Ni2Zn2Al intermetallic in Imma was studied in r2SCAN meta-GGA, where its bulk modulus B0 equals 109 GPa.
the lithium silver oxide Li5AgO4 in C2/m was studied in HSE06+BSE, where its binding energy of the lowest zero-momentum exciton equals 1.817 eV.
Within r2SCAN + spin-orbit coupling, Ca2YNi9 in R-3m is found to have a m_orb(Y) for M ∥ a of -0.002 Bohr magnetons.
CrTa2S6 in C2/m was studied in r2SCAN+rVV10, where its rigidity modulus equals 24.5 GPa, its tensile modulus equals 61.5 GPa, its Poisson's ratio equals 0.25, its density ρ equals 5.64 g cm⁻³, its bulk modulus B equals 33.0 GPa and its universal elastic anisotropy index equals 8.1.
Within r2SCAN+rVV10, β-FeSi2 is found to have a theoretical Eg of 1.0 eV. When it is measured, the band gap is 0.81 eV (beta (orthorhombic), single crystal, 70 K, optical transmission).
Within r2SCAN meta-GGA, the calcium silver phosphide Ca2Ag6P5 in I4/mmm is found to have a volume-normalized absorption cross section of a small nanosphere in water (400–700 nm) of 11 μm²/μm³ and a volume-normalized absorption cross section of a small nanosphere in water (700–1350 nm) of 9.1 μm²/μm³.
Within PET-OMat-S (machine-learned potential), BaRhInSn intermetallic in R3m is found to have a volume of 29 Å^3/atom.
InTlCl6 in R-3 was studied in r2SCAN meta-GGA, where its second-order elastic constant C33 equals 57.02 GPa, its second-order elastic constant C44 equals 21.24 GPa, its polycrystalline Poisson's ratio ν (Hill average) equals 0.258, its vL (polycrystal) equals 3.391 km s⁻¹, its shear sound speed (polycrystalline) equals 1.935 km s⁻¹ and its Debye temperature from elastic wave velocities equals 217.4 K.
BaTi2As2O in P4/mmm was studied in r2SCAN meta-GGA, where its highest spin moment in any atom-centred sphere equals 0.43 Bohr magnetons.
MgMn2Si4O12 in C2 was studied in r2SCAN + spin-orbit coupling, where its magneto-crystalline anisotropy energy density K_MCA equals 1.10 MJ/m³ and its magnetocrystalline energy equals 0.71 meV per magnetic atom.
VW7 in R-3m was studied in r2SCAN meta-GGA, where its ρλ figure of merit along the worst transport axis equals 11.0 ×10⁻¹⁶ Ω m².
Within r2SCAN + spin-orbit coupling, Ge3Te2Se in P3m1 (remark: The undoped crystal's own electrons and holes change the coefficient by 10 μV/K or more up to 10¹⁸ per cm³ at 600 K and up to 10¹⁹ at 900 K, and the second set's often at heavier doping and lower temperature too. Those values, of which some even have their sign reversed, hang on the gap, and on giving electrons and holes the same relaxation time. r2SCAN usually makes a gap too narrow. HSE06 gives these bands a gap of 0.57 eV) is found to have an intrinsic a-axis thermopower at 300 K of 201 μV K⁻¹, an intrinsic a-axis thermopower at 600 K of 32 μV K⁻¹, an intrinsic Scc(600 K) of -389 μV K⁻¹ and an intrinsic Scc(900 K) of -251 μV K⁻¹.
Within r2SCAN+rVV10, the ML WS2/Cd(0001) interface is found to have an unrelaxed work of separation W_sep of 0.451 J/m², an out-of-plane spacing between the 2D layer and the electrode of 3.22 Å, a contact work function of 3.83 eV and a vacuum-level shift ΔE_vac upon sheet adsorption of 0.336 eV.
Na4PoS in I4_1/amd was studied in r2SCAN+rVV10, where its polonium 6p occupation number per atom equals 5.3, its DOS-weighted average of E − E_VBM over occupied Po 6p states equals -0.68 eV, its sulfur 3p occupation number per atom equals 5.4 and its DOS-weighted average of E − E_VBM over occupied S 3p states equals -1.24 eV.
Within r2SCAN+rVV10, the thallium chromium plutonium selenide Tl3CrPu2Se6 in C2/m is found to have a mean Bader atomic volume of thallium of 30.4 Å³, a mean Bader atomic volume of chromium of 11.6 Å³, a mean Bader atomic volume of plutonium of 21.5 Å³ and a mean Bader atomic volume of selenium of 30.9 Å³.
Nickel on the magnesium site (Ni_Mg) in SrCaMgSbAs in Cmc2_1 was studied in HSE06 hybrid DFT, where its ε(−/0) − Ev equals 0.62 eV and its Ec − ε(−/0) equals 0.94 eV.
Within r2SCAN meta-GGA, the cesium thallium tungsten oxide CsTlW2O8 in P-3m1 is found to have a principal component of the electric field gradient at the cesium site of -4.95 ×10²¹ V/m², a quadrupole asymmetry parameter for cesium of 0.00, a Cs quadrupolar coupling constant CQ (absolute value) of 0.411 MHz, a highest pure quadrupole resonance frequency of cesium of 0.088 MHz, a principal component of the electric field gradient at the thallium site of -4.66 ×10²¹ V/m² and a quadrupole asymmetry parameter for thallium of 0.00.
The Mössbauer signal from 119Sn nuclei in YHf2Sn intermetallic in Cmcm was studied in r2SCAN meta-GGA, where its chemical isomer shift of tin relative to SnO2 or CaSnO3 equals 1.70 mm/s, its quadrupolar splitting for Sn equals -0.07 mm/s, its principal component of the electric field gradient at the tin site equals 0.83 ×10²¹ V/m² and its quadrupole asymmetry parameter for tin equals 0.75.
the silver scandium sulfide AgScS2 in R-3m was studied in r2SCAN shifted to the HSE06 gap, where its n(E ⊥ c) at 589 nm equals 2.93 and its RI at 589 nm (along c) equals 2.81.
Rh2ZnIn2 intermetallic in P4/mbm was studied in r2SCAN meta-GGA, where its Rh–Zn nearest-neighbor distance equals 2.50 Å and its Rh–In nearest-neighbor distance equals 2.68 Å.
Within r2SCAN+rVV10, the potassium protactinium uranium selenide K2PaU2Se6 in C2/m is found to have an E_VBM − E_VBM(opposite spin) of 2.15 eV and an onset of opposite-spin states above the bottom of the conduction band of 0.47 eV.
Within r2SCANh, Sr3Cu2O4Cl2 in I4/mmm is found to have a volume of 16 Å^3/atom.
Within r2SCAN+rVV10, Th6PSe3S2 in C2/m is found to have a Th–P nearest-neighbor distance of 2.84 Å, a Th–S nearest-neighbor distance of 2.85 Å and a Th–Se nearest-neighbor distance of 2.99 Å.
the Mo(111)/MoSe2(0001) interface was studied in r2SCAN+rVV10 with HSE06 band edges (remark: this method failed a lab check: a barrier's change between two metals on one substrate), where its n-SBH equals 0.562 eV and its p-SBH equals 0.839 eV.